With r2SCAN, we obtain for Ti₂WPd (space group P4/mmm) a formation energy from the elements of -0.35 eV/atom.
Calculations on CaO(100) [Fm3̄m] with a Cd(101̄1) [P6₃/mmc] overlayer with r2SCAN+rVV10 (remark: this method failed a lab check: work of separation) yield a work of separation of 0.736 J/m².
Calculations on NaSnSbTe3 (space group P3m1) with r2SCAN+rVV10 yield a Sb-site V_zz of 0.96 ×10²¹ V/m², an asymmetry parameter η of the Sb EFG tensor of 0.00, an abs(C_Q) for Sb of 12.6 MHz and a maximum antimony nuclear quadrupole resonance (NQR) frequency of 3.77 MHz.
With HSE06, we obtain for ordered BeGe₀.₅Si₀.₅N₂ (space group I4̄) (temperature: 300) a phonon thermal conductivity in the direction of highest conductivity at 300 K from HSE06 Boltzmann transport calculations of 113.39 W/(m·K), an average isotopically pure lattice thermal conductivity at 300 K (BTE, HSE06) of 117.63 W/(m·K), a relative contribution of four-phonon processes to the scattering of heat-carrying modes at 300 K, from the Boltzmann transport equation with HSE06 of 1.2 %, a mean free path above which phonons carry half of the heat at 300 K (Boltzmann transport, HSE06) of 262.0 nm, a 300 K lattice thermal conductivity (LTC) along a from the Peierls–Boltzmann equation using HSE06 of 94.39 W/(m·K) and a lattice thermal conductivity along the b axis at 300 K from the Boltzmann transport equation with HSE06 of 94.39 W/(m·K).
With G0W0 from r2SCAN, we obtain for C40 TaSi2 (space group P6222) an inelastic lifetime τ of 2 eV electrons in the G0W0 approximation of 16.4 fs, a G0W0 electron inelastic mean free path at 2 eV of 5.4 nm, a G0W0 electron inelastic mean free path at 5 eV of 1.3 nm, a G0W0 hole lifetime at 2 eV of 14.2 fs and a hole λ_inel (2 eV, G₀W₀) of 4.5 nm.
With r2SCAN, we obtain for vaterite-type YBO3 (space group C2/c) (remark: without LO-TO splitting) an ω_max(Γ) of 1204 cm⁻¹.
Calculations on CsTlWBr₆ (space group P3̄1c) with r2SCAN+U+rVV10 yield a ⟨V_Bader⟩(Cs) of 39.3 Å^3, a ⟨V_Bader⟩(Tl) of 34.8 Å^3, a ⟨V_Bader⟩(W) of 14.5 Å^3 and a ⟨V_Bader⟩(Br) of 40.0 Å^3.
With r2SCAN+rVV10, we obtain for SrAg2GeTe4 (space group I222) a calculated bandgap of 0.00 eV.
Calculations on ordered Sr₁.₅Ca₀.₅PaN₃ (space group C2/m) with HSE06 yield a calculated bandgap of 1.99 eV.
With r2SCAN+U, we obtain for MgNi4O8 (space group R-3m) a formation energy from the elements of -1.19 eV/atom.
Calculations on Ni₃RhGa₄ (space group I4/mmm) with r2SCAN yield an average Bader charge of Ni of -0.31 e, an average Bader charge of Rh of -0.79 e and an average Bader charge of Ga of 0.43 e.
With r2SCAN, we obtain for Y₆Co₂Pd (space group Immm) an unscreened plasma frequency of 1.53 eV, a v_F,rms of 1.60 ×10⁵ m/s, a ρ_0λ product of 36.6 ×10⁻¹⁶ Ω m², a plasma frequency along the direction where it is lowest of 1.44 eV, a maximum Drude plasma frequency of 1.61 eV and a ρλ product along the best axis of 31.9 ×10⁻¹⁶ Ω m².
Calculations on Mg₆AgAu (space group P6̄m2) with r2SCAN yield an ε_1 at 633 nm of -23 and an ε″(633 nm) of 12.
With r2SCAN, we obtain for Y₂Th (space group R3̄m) an interband ε_2 at 3 eV of 11 and an interband ε_2 at 5 eV of 3.5.
Calculations on the Ga(2p) photoemission peak of tetragonal silver gallium disulfide (reference: gallium, in space group 64) with r2SCAN yield an E_B measured from E_VBM of 1116.95 eV, a chemical shift of the core level of 0.55 eV, an initial-state BE shift of -0.48 eV and a BE shift due to core-hole screening of 1.03 eV.
With r2SCAN, we obtain for TiWC₂ (space group R3̄m) a wavelength of the dip in R(λ) of 450 nm and a dip reflectivity R_dip of 38 %.
Calculations on ScTe₃ (space group Cmcm) with r2SCAN+rVV10 yield a calculated E_g (1L) of 0.00 eV.
With r2SCAN+rVV10, we obtain for amorphous B61Si28Zr11 oxide (remark: a learned potential made the glass) a material density of 2.38 g/cc.
Calculations on FrCs3CuBr3 (space group Amm2) with r2SCAN yield an average electronic part of the relative permittivity of 2.877 and a zero-frequency electronic refractive index (directional average) of 1.696.
With r2SCAN, we obtain for TbNiAl₂ (space group Cmcm) an unscreened Drude plasma energy of 3.91 eV, a lowest bare plasma energy over all polarisations of 3.09 eV, a lowest bulk plasmon energy of 14.88 eV, a LSPR quality factor −ε′/ε″ (λ = 633 nm) of 0.03, a solar energy absorption of an opaque layer of 44 % and a visible light transmittance of a 10 nm film of 24 %.
Calculations on p-type conduction in LiHoO₂ (space group P2₁/c) with HSE06 yield a thermopower at 300 K for a doping level of 1e+18 cm⁻³ of 742 μV K⁻¹, a thermopower at 300 K for a doping level of 1e+19 cm⁻³ of 545 μV K⁻¹, a thermopower at 300 K for a doping level of 1e+20 cm⁻³ of 351 μV K⁻¹ and a thermopower at 300 K for a doping level of 1e+21 cm⁻³ of 174 μV K⁻¹.
With PBEsol, we obtain for Cd₂Gd (space group Fd3̄m) a magnetization M of 2.48 Bohr magnetons per atom.
Calculations on LiI (lithium iodide) (space group I4/mmm) with r2SCAN yield a clamped-ion dielectric permittivity ε(∞) of 3.71. Experiment gives LiI (phase not stated) an electronic permittivity of 3.8 (square of refractive index).
With r2SCAN+rVV10, we obtain for InTeS (space group Cmcm) an intensity reflection coefficient at 450 nm of 37 %, an intensity reflection coefficient at 550 nm of 36 %, an intensity reflection coefficient at 633 nm of 31 % and an intensity reflection coefficient at 650 nm of 30 %.
Calculations on In₂S₂Te (space group R3m) with LDA yield an electronic density of states near the Fermi level (within about 0.2 eV) of 0.255 states/eV per atom.
Calculations on Ti4W2Ge3C3 (space group C2/c) with r2SCAN yield a ⟨V_Bader⟩(Ti) of 9.1 Å^3, a ⟨V_Bader⟩(W) of 14.2 Å^3, a ⟨V_Bader⟩(Ge) of 19.7 Å^3 and a ⟨V_Bader⟩(C) of 11.5 Å^3.
With r2SCAN, we obtain for CeUSbN₂ (space group I4mm) a bulk modulus B of 84 GPa.
Calculations on LaNi₄P₁₂ (space group Im3̄) with r2SCAN yield an elastic tensor component C11 of 230 GPa, an elastic tensor component C12 of 74.1 GPa and an elastic tensor component C44 of 77.7 GPa.
Calculations on GaS (gallium monosulfide) (space group P3̄m1) with PET-OMAD-S+D3(BJ) (machine-learned potential) yield an atomic volume of 20.1 A^3/atom. Measurements on GaS (P63/mmc) find a volume of 21.57 Å³/atom (diffraction).
Calculations on Fe5Co2 (space group I4/mmm) with r2SCAN yield a CIE 1976 lightness of 78, a CIE 1976 a* coordinate of 2, a b* of 2 and a C* of 3.
With r2SCAN, we obtain for NiRh₄Cu (space group P4/mmm) a Ni-site V_zz of -3.15 ×10²¹ V/m², an asymmetry parameter η of the Ni EFG tensor of 0.00, an abs(C_Q) for Ni of 12.3 MHz, a maximum nickel nuclear quadrupole resonance (NQR) frequency of 6.17 MHz, a Cu-site V_zz of 0.40 ×10²¹ V/m² and an asymmetry parameter η of the Cu EFG tensor of 0.00.
With r2SCAN, we obtain for neutral V_Y in YFe₄Ge₂ (space group P4₂/mnm) (Y-rich) a formation energy without structural relaxation of 4.24 eV and a variation of the total magnetic moment of 1.2 Bohr magnetons.